DFT results

With r²SCAN+rVV10, we obtain for Pt21Bi2As6 (Fm-3m) (no spin) a calculated density of 17.12 g cm⁻³, a cohesive energy of 5.26 eV/atom and a total density of states (TDOS) at E$_F$ of 0.339 per eV per atom.
Calculations on tetragonal cesium thallium bismuth oxide (Cs$_2$TlBiO$_4$) (I-4, no. 82) with DFT-r2SCAN yield a minimum thallium–oxygen bond distance d$_{min}$ of 2.17 angstrom, a minimum bismuth–oxygen bond distance d$_{min}$ of 2.20 angstrom and a minimum cesium–oxygen bond distance d$_{min}$ of 3.07 angstrom.
With DFT-r2SCAN, we obtain for CaLaPdZn (F-43m) a minimum calcium–zinc bond distance d$_{min}$ of 3.15 angstrom and a minimum lanthanum–palladium bond distance d$_{min}$ of 3.15 angstrom.
With PBEsol+DMFT at 600 K with a fixed double counting, paramagnetic, we obtain for 1T-VSe2 (P-3m1) an E$_g$ (DMFT, paramagnetic) of 0.0 eV, a mass enhancement m*/m from DFT+DMFT of 1.64, a linear specific-heat coefficient γ (DMFT, per f.u.) of 12.5 mJ/(mol K²), a largest equal-time local moment along one axis in DMFT of 1.93 μB and a maximum single-axis long-lived local moment of the paramagnetic phase from DMFT of 0.64 μB.
With r²SCAN with spin–orbit coupling, we obtain for SrYAuSe3 (C2/m) a valence-band spin splitting of 0.00 meV, a VB spin-splitting coefficient α of 0.00 eV Å, a SOC-induced conduction-band spin splitting of 0.00 meV and a spin-splitting coefficient α for conduction electrons of 0.00 eV Å.
With MACE-MPA-0 (machine-learned potential), we obtain for SrRuFeO6 (P-31c) a transverse sound velocity v$_t$ of the polycrystalline aggregate of 2.566 km/s and an elastic-constant Debye temperature T$_D$ of 353.3 K.
Calculations on Ba7Ca2Mn5O20 (R-3m) with r²SCAN+U yield an electron effective mass in the ab plane of 2.8 mₑ.
Calculations on orthorhombic ScNiRuIn intermetallic (Pmmm, no. 47) with DFT-r2SCAN yield an energy width ΔE of the hyperbolic window of 0.00 eV and an avg. Im ε$_{inter}$ for λ from 800 to 2500 nm of 40.
When CO2 (Pa-3) is measured, the Debye temperature is 151.8 K (calorimetric, low-temperature limit). With r²SCAN+rVV10, we obtain for tetragonal carbon dioxide (P4$_2$/mnm, no. 136) a maximum phonon frequency of 2431 cm-1, a highest LO phonon frequency at Γ of 2431 cm-1, a centroid of the phonon DOS of 621 cm-1, a Debye temperature from the mean phonon frequency of 1191 K, a largest phonon band gap of 1003 cm-1 and a ZPVE of 115.5 meV per atom.
Calculations on tetragonal cesium barium uranium oxide (Cs$_2$BaU$_2$O$_7$) (I4/mmm, no. 139) with DFT-HSE06 yield a magnitude of the largest U magnetic moment within atomic spheres of 0.83 μB.
With r²SCAN with spin–orbit coupling, we obtain for hole transport in rhombohedral ZnSnSbAs (R3m, no. 160) (remark: The undoped crystal's own electrons and holes change the coefficient by 10 μV/K or more up to 10¹⁹ per cm³ at 300 K, up to 10²⁰ at 600 K and up to 10²⁰ at 900 K, and the second set's often at heavier doping and lower temperature too. Those values, of which some even have their sign reversed, hang on the overlap, and on giving electrons and holes the same relaxation time. r2SCAN can close a real gap. HSE06 gives these bands a gap of 0.24 eV) a Seebeck coefficient S at T = 900 K and doping concentration 1e+18 cm⁻³ of -58 μV K⁻¹, a Seebeck coefficient S at T = 900 K and doping concentration 1e+19 cm⁻³ of -36 μV K⁻¹ and a Seebeck coefficient S at T = 900 K and doping concentration 1e+20 cm⁻³ of 116 μV K⁻¹.
Calculations on Ba2SrMg3 (P4/mmm) with DFT-r2SCAN yield a mean Bader charge on barium atoms of 0.90 e, a mean Bader charge on strontium atoms of 1.13 e and a mean Bader charge on magnesium atoms of -0.98 e.
Calculations on monoclinic Cs$_2$Hg$_3$I$_8$·H$_2$O (Cm, no. 8) with DFT-HSE06 yield a calculated direct band gap of 2.57 eV, a calculated SOC-corrected band gap of 2.24 eV and a calculated minimum direct band gap with spin-orbit coupling of 2.24 eV.
Experiment gives AgInO2 (3-layer polytype, R-3m) a smallest direct gap of 3.0 eV (powder, diffuse reflectance). With GW (G0W0 from r²SCAN), we obtain for 2H delafossite silver indium oxide a calculated direct band gap of 2.70 eV, a quasi-particle pole strength at the valence band top of 0.75, a QP renormalization factor Z$_{CBM}$ of 0.81 and a calculated minimum direct band gap with spin-orbit coupling of 2.67 eV.
Calculations on a Si self-interstitial in monoclinic BaSi$_7$N$_{10}$ (Pc, no. 7) with r²SCAN with HSE06 band edges (remark: further charges may be stable) yield a (+1/+2) defect level above the top of the valence band of 2.67 eV, a (+1/+2) defect level below the bottom of the conduction band of 2.60 eV, a (0/+1) defect level above the top of the valence band of 3.45 eV, a (0/+1) defect level below the bottom of the conduction band of 1.83 eV, a (−2/0) defect level above the top of the valence band of 4.10 eV and a (−2/0) defect level below the bottom of the conduction band of 1.18 eV.
With r²SCAN+rVV10, we obtain for monoclinic In$_3$SbTe$_3$ (Cm, no. 8) a shear modulus G of 15 GPa and a Young's modulus of elasticity of 38 GPa.
Calculations on orthorhombic terbium boride (TbB) (Cmcm, no. 63) with r²SCAN+rVV10 yield an energy cost of exfoliation per unit area (ΔE$_{exf}$) of 111.2 meV/Å^2.
With DFT-r2SCAN, we obtain for BaAuSn3 (I4mm) a bulk elastic modulus of 56 GPa.
With DFT-HSE06, we obtain for a random alloy of CdGe0.625Si0.375As2 (I-42d) a calculated band gap bowing parameter of 0.13 eV.
With DFT-r2SCAN, we obtain for tetragonal Nb$_5$Cr$_4$Mn intermetallic (P4/mmm, no. 123) an avg. Im ε$_{inter}$ for λ from 800 to 2500 nm of 18.
Calculations on orthorhombic lanthanum yttrium aluminum oxide (LaYAl$_2$O$_6$) (Pmn2$_1$, no. 31) with the Bethe-Salpeter equation (on r²SCAN's bands) yield a BSE binding energy of the lowest singlet exciton of 0.670 eV, an E(first bright exciton) − E(S$_1$) of 0.000 meV, an energy of the first non-dark singlet exciton relative to the lowest singlet of 0.000 meV, a total oscillator strength of the lowest bright exciton of 0.34 per nm³ and a lowest bright exciton oscillator strength for optimally polarised light of 1.0 per nm³.
With PET-OMat-S (machine-learned potential), we obtain for hexagonal silver lead vanadium oxide (Ag$_2$PbVO$_4$) (P-6m2, no. 187) (remark: without LO-TO splitting) a top zone-centre optical mode of 673 cm-1.
Calculations on monoclinic Al$_3$B$_5$N$_6$Sb$_2$ (Pm, no. 6) with r²SCAN+rVV10 yield a ΔE$_f$ of -0.3 eV/atom.
Calculations on BiOF (Pnma) with r²SCAN with spin–orbit coupling yield a valence-band spin splitting of 0.00 meV, a VB spin-splitting coefficient α of 0.00 eV Å, a SOC-induced conduction-band spin splitting of 0.00 meV and a spin-splitting coefficient α for conduction electrons of 0.00 eV Å.
With DFT-HSE06, we obtain for monoclinic Li$_3$WO$_4$(OH) (Cc, no. 9) a calculated energy band gap of 4.3 eV.
With DFT-HSE06, we obtain for tetragonal copper mercury aluminum telluride (CuHg$_2$AlTe$_4$) (I-4, no. 82) a calculated energy band gap of 1.0 eV.
Calculations on O vacancy in Na2CaZrSi2O7F2 (P21/c) (site 4e at 0.13 0.52 0.23) with r²SCAN with HSE06 band edges (remark: further charges may be stable) yield a PL FWHM (300 K, electron capture, initial charge +1) of 0.84 eV.
With DFT-r2SCAN, we obtain for orthorhombic hafnium rhodium carbide (Hf$_3$RhC) (Cmcm, no. 63) a plasma frequency of 2.73 eV, a r.m.s. Fermi speed of 2.20 ×10⁵ m/s, a ρ$_0$ × λ of 16.2 ×10⁻¹⁶ Ω m², a plasma frequency along the direction where it is lowest of 2.02 eV, a ħω_p (max) of 3.47 eV and a product of bulk resistivity and mean free path (ρ$_{0λ}$) along the optimal axis of 11.0 ×10⁻¹⁶ Ω m².
Calculations on trigonal NaSrSbCl$_6$ (P312, no. 149) with DFT (LDA) (remark: doubtful: it includes the strain energy of another functional's geometry) yield a ΔE$_f$ of -1.8 eV/atom.
Measurements on Cu2GeSe3 (Cc) find a band gap of 0.81 eV (300 K, optical absorption edge). Calculations on Cu2GeSe3 (Cc) with DFT-HSE06 yield a calculated direct band gap of 0.46 eV, a calculated SOC-corrected band gap of 0.40 eV and a calculated minimum direct band gap with spin-orbit coupling of 0.42 eV.
Calculations on TiVO4 (Cm) with r²SCAN+U yield an axial strain ε$_a$ (%) at a volume strain of 1% of 0.62, a percent change in lattice parameter b per 1% change in volume of 0.26 and a Δc/c (%) per 1% ΔV/V of 0.13.
With DFT (LDA), we obtain for tetragonal yttrium copper manganese germanide (YCuMnGe$_2$) (I-4m2, no. 119) (under uniaxial strain of +1.5% in the [110] direction) a volume per atom of 16 Å³ per atom.